DFT results

In2Ga2As3Sb (space group P3m1), +1.6% uniaxial strain along [1-100]
functional: PET-OMAD-S (machine-learned potential)
wavenumber of the lowest-lying optical phonon at the Brillouin zone centre (negative if imaginary): 29.07 1/cm

AgTaO₃ (silver tantalate) (space group R-3c, No. 167)
functional: r2SCANh
net spin moment: 0.00 μ_B/atom

CdI2-type nickel dioxide
functional: r2SCAN+U+rVV10
calculated bandgap energy: 1.49 eV

La2Zr3Zn2 (space group R3m)
functional: r²SCAN
free-carrier plasma energy without interband screening: 1.90 eV
lowest principal unscreened plasma frequency: 1.21 eV
lowest plasmon excitation energy: 12.93 eV
−Re(ε)/Im(ε) at a wavelength of 633 nm: 0.11
absorptance averaged over the solar spectrum in the opaque limit: 37 %
VLT (10 nm film): 18 %

Heusler TaCo₂Al
functional: GGA-PBEsol
density of states N(E) averaged over approximately E_F ± 0.2 eV: 0.435 states/eV per atom
⟨v_F⟩: 2.940 10⁵ m/s
spin polarization near the Fermi level: 16.11 %
maximum local spin moment: 0.992 μ_B
expt.: ordered moment 0.75 μB (for Co)

Cs₂Na₂IrO₄ (space group C2/m, No. 12)
functional: r²SCAN
Weiss constant θ: -46 K

KTaTeO₆ (space group P-31c, No. 163)
functional: r²SCAN
mean Bader atomic volume of potassium: 20.9 Å3
mean Bader atomic volume of tantalum: 9.3 Å3
mean Bader atomic volume of tellurium: 8.7 Å3
mean Bader atomic volume of oxygen: 16.8 Å3

CaIrZn2 (space group Cmcm)
functional: r²SCAN
crystallographic density D_x: 7.98 g/cm³

Y2Pt8P (space group Amm2)
functional: r²SCAN
elastic modulus c11: 305 GPa
elastic modulus c12: 128 GPa
elastic modulus c13: 132 GPa
elastic modulus c22: 233 GPa
elastic modulus c23: 143 GPa
elastic modulus c33: 264 GPa

Pd₂Tl (space group Pnma, No. 62)
functional: r²SCAN
lightness in the CIE L*a*b* color space: 81
CIELAB a*: 1
yellowness (b*): 5
C* (CIELAB color): 5

LiAgS (space group Pmn2₁, No. 31)
functional: AFQMC
cohesive energy: 3.324 eV per atom

Ga₂InB₃N₆ (space group P-62m, No. 189)
functional: HSE06+D3
cell volume per atom: 14.3 Å³ per atom

Zr₅In₆ (space group Immm, No. 71)
functional: r²SCAN
plasma frequency: 2.65 eV
rms electron group velocity at E_F: 3.42 ×10⁵ m/s
ρ_0λ product: 25.7 ×10⁻¹⁶ Ω m²
ħω_p,min: 1.90 eV
plasma frequency along the direction where it is highest: 3.28 eV
figure of merit ρλ along the optimal transport axis: 16.5 ×10⁻¹⁶ Ω m²

Rb₂UCl₆ (rubidium hexachlorouranate(IV)) (space group P2₁/c, No. 14)
functional: r2SCAN+U
d_NN(U–Cl): 2.62 Å
d_NN(Rb–Cl): 3.34 Å

CaZn3Te4 (space group Pm)
functional: WC
CBM effective mass: 0.09 m₀

rutile tin dioxide (space group P4₂/mnm, No. 136), V(Sn)
functional: PBE0
remark: the host may rearrange around v_Sn(-1); v_Sn can rearrange into a lower defect
metastable double acceptor level (1-/2-) above E_v: 2.70 eV

IrRh₃Cu (space group Cm, No. 8)
functional: r2SCAN+D3(BJ)
cell volume per atom: 13.3 Å³ per atom

CaMg₂/Si(111) Schottky contact
functional: r2SCAN with HSE06 band edges
remark: this method failed its lab check
electron injection barrier: 0.30 eV
hole injection barrier: 0.82 eV

NaSbH₂Cl₈ (space group C2/m, No. 12)
functional: r2SCAN+rVV10
centroid of the occupied Cl 3p PDOS (E_VBM = 0): -1.50 eV

Ca₂EuP₂ (space group P-3m1, No. 164)
functional: r2SCAN+rVV10
net spin moment: 1.40 μ_B/atom

RaUAs₂ (space group R-3m, No. 166)
functional: r2SCAN+rVV10
total DOS at the Fermi energy calculated with SOC: 0.69 per eV per atom

C14H16CuN8O10 (space group P-1)
functional: r2SCAN+rVV10 shifted to the HSE06 gap
RI (long-wavelength limit): 1.68
clamped-ion dielectric permittivity ε(∞): 2.81
index of refraction at 589 nm: 1.70
birefringence Δn at long wavelengths: 0.263
birefringence Δn at 589 nm: 0.284
Abbe number V_d: 39

YGe3 (space group Cmcm)
functional: GGA-PBEsol
calculated bandgap energy: 0.00 eV

Sc₆IrAl₅ (space group Cmmm, No. 65)
functional: r²SCAN
d_NN(Sc–Ir): 2.82 Å
d_NN(Sc–Al): 2.86 Å

CaMgIn (space group P4/nmm, No. 129)
functional: r²SCAN
V_zz at the Ca nucleus: 0.08 ×10²¹ V/m²
Ca-site field-gradient asymmetry parameter: 0.00
magnitude of the Ca quadrupole coupling constant: 0.075 MHz
highest ν_NQR(Ca): 0.016 MHz
V_zz at the Mg nucleus: -0.56 ×10²¹ V/m²
Mg-site field-gradient asymmetry parameter: 0.00

V₄Cr (space group R-3m, No. 166), +0.75% shear strain between [11-20] and [0001]
functional: r²SCAN
wavenumber of the lowest-lying optical phonon at the Brillouin zone centre (negative if imaginary): 216.6 1/cm

Sc₃MgRu₂ (space group P4/mmm, No. 123)
functional: r²SCAN
ρ(300 K): 12.0 μΩ cm

SrLa₅Ag₆ (space group Cmmm, No. 65)
functional: r²SCAN
calculated bandgap energy: 0.00 eV

ZrMnAl₅ (space group P4/mmm, No. 123)
functional: r²SCAN
imaginary part of the dielectric constant due to interband transitions at 3 eV: 14
imaginary part of the dielectric constant due to interband transitions at 5 eV: 14

NaBa₃SbO₆ (space group R-3c, No. 167)
functional: an estimate of Ce³⁺'s light (r2SCAN+U ΔSCF and a learned potential's force constants, scaled to measurement)
estimated Ce³⁺ 5d–4f photoluminescence (PL) energy: 2.83 eV

TaPd₅Al₄ (101) (space group P4/mmm, No. 123), 11.6 Å film
functional: rev-vdW-DF2
calculated bandgap energy: 0.00 eV

Sc3Co2Pd (space group P4/mmm)
functional: r²SCAN
magnetization: 0.11 T
spin polarisation at the Fermi level: 52 %